r2SCAN+rVV10 predicts that C42H18F8O4 (space group No. 2) has a nearest neighbours (C–H) of 1.08 Å, a nearest neighbours (C–O) of 1.23 Å, a nearest neighbours (C–F) of 1.33 Å and a nearest neighbours (C–C) of 1.34 Å.

Measurements on Ba2YGaTe5 (Cmc21) find a band gap of 1.08 eV (powder, diffuse reflectance). HLE17 gives Ba2YGaTe5 (space group Cmc21) (on the r2SCAN+rVV10 structure) a calculated least direct gap of 0.79 eV.

r2SCAN gives Y2O2(O2) (space group C2/m) a density-of-states mass of the electrons of 2.16 mₑ, a density-of-states mass of the holes of 4.76 mₑ, an electrons' least distance to the next band, among the states near their edge of 0.52 eV, an electron mass in the lightest direction of 0.68 mₑ, an electron mass in the heaviest direction of 8.96 mₑ and a distance from the electrons' edge to the other spin's of 0.00 eV.

r2SCAN gives LaCoRhSn2 (space group No. 129) a field gradient Vzz (La) of 2.15 ×10²¹ V/m², a field gradient's asymmetry (La) of 0.04, a quadrupole coupling size (La) of 10.7 MHz, a highest NQR line (La) of 2.29 MHz, a field gradient Vzz (Co) of -2.07 ×10²¹ V/m² and a field gradient's asymmetry (Co) of 0.59.

r2SCAN predicts that Ta3WCr8 (space group P3m1) has a nearest neighbours (Cr–Cr) of 2.37 Å, a nearest neighbours (Ta–Cr) of 2.79 Å and a nearest neighbours (W–Cr) of 2.79 Å.

r2SCAN+rVV10 with HSE06 band edges gives N substituting for O in anti-CdCl2-type Cs2O (space group No. 166) (growth conditions most conducive to defect formation) a formation energy with Fermi level in mid gap of 2.34 eV.

r2SCAN predicts that Sc9Hf2Zr (space group P4/mmm) has a net spin moment (with spin-orbit coupling) of 0.09 μB per formula unit.

r2SCAN+DMFT at 600 K with a fixed double counting predicts that Mn6Co5Ge (space group Cmmm) has a magnetic ions' share of the states at the poorer edge of the gap by DMFT, taken as 0 if there is no gap or a wide band sets it of 0.00 % and a mean lasting moment of the Mn atoms by DMFT of 3.12 μB.

PBEsol predicts that BaCu2BP (space group I4mm) has a resistivity times mean free path, ρλ (along c) of 33.49 10⁻¹⁶ Ω m².

r2SCAN predicts that LaAu2In (space group No. 194) has a field gradient Vzz (La) of -2.73 ×10²¹ V/m², a field gradient's asymmetry (La) of 0.00, a quadrupole coupling size (La) of 13.6 MHz, a highest NQR line (La) of 2.91 MHz, a field gradient Vzz (In) of 11.6 ×10²¹ V/m² and a field gradient's asymmetry (In) of 0.00.

r2SCAN+rVV10 gives C20H13NO2 (space group No. 4) an electrons per atom (filled shells, C 2p) of 2.7, a band centre from the valence band top (filled shells, C 2p) of -4.89 eV, an electrons per atom (filled shells, H 1s) of 0.7, a band centre from the valence band top (filled shells, H 1s) of -5.52 eV, an electrons per atom (filled shells, O 2p) of 4.3 and a band centre from the valence band top (filled shells, O 2p) of -4.51 eV.

HSE06 gives MnSe2Br (space group C2/m) a calculated band gap of 0.00 eV.

r2SCAN predicts that Tm-124 (Ba2TmCu4O8) (remark: metallic, and in good metals electrons carry most of the heat) has a bulk over shear modulus of 2.33, a longitudinal sound speed of 5.21 km/s, a transverse sound speed of 2.72 km/s, a mean sound speed of 3.05 km/s, a Debye temperature of 383 K and a minimum lattice thermal conductivity of 1.1 W/(m K).

r2SCAN predicts that Sc3CAs (space group No. 63) has an elastic constant (C11) of 227 GPa, an elastic constant (C12) of 59.0 GPa, an elastic constant (C13) of 57.4 GPa, an elastic constant (C22) of 142 GPa, an elastic constant (C23) of 80.6 GPa and an elastic constant (C33) of 228 GPa.

r2SCAN gives ScZrCu2 (space group No. 123) a wavelength (dip in reflectance) of 440 nm and a reflectance (dip in reflectance) of 34 %.

r2SCAN+rVV10 predicts that a trigonal silica (01-11)/cubic cadmium sulfide (110) stack has a shortest distance across of 2.03 Å.

r2SCAN predicts that zircon-type ScPO4 (+2.4% [100] uniaxial strain) has a hole mass (harmonic mean over directions) of 2.522 m_e, an energy relative to the unstrained cell of 4.214 meV/atom and a uniaxial stress, positive in tension of 5.617 GPa.

r2SCAN gives Ti5VSe10 (space group No. 2) a largest spin moment within a sphere of 2.21 μB.

r2SCAN predicts that WNi5Cu2 (space group No. 139) has a bulk modulus of 221 GPa.

r2SCAN with the coupling to phonons predicts that Ag3O (space group No. 162) has a Sommerfeld coefficient γ in r2SCAN of 1.57 mJ/(mol K²).

r2SCAN gives Hf7Mo (space group No. 139) (in the Ta7Mo lattice) a mean distance to the nearest neighbour of 2.812 Å and a mean distance from the Hf site to its first shell of neighbours of 2.985 Å.

r2SCAN+rVV10 gives Y4C2SbP (space group No. 187) a density of states within about 0.2 eV of the Fermi level of 0.306 states/eV per atom.

r2SCAN gives LiSr3TcO6 (space group R-3c) a quadrupole coupling size (Sr) of 37.4 MHz, a highest NQR line (Sr) of 5.86 MHz, a field gradient Vzz (Tc) of -10.1 ×10²¹ V/m², a field gradient's asymmetry (Tc) of 0.17, a quadrupole coupling size (Tc) of 31.5 MHz and a highest NQR line (Tc) of 5.24 MHz.

r2SCAN predicts that Re substituting for Ag in AgBC4N4 (space group No. 215) (substituted fraction x = 1/4) has a net spin moment of the cell of 2 μB and a largest spin moment on one atom of 0.506 μB.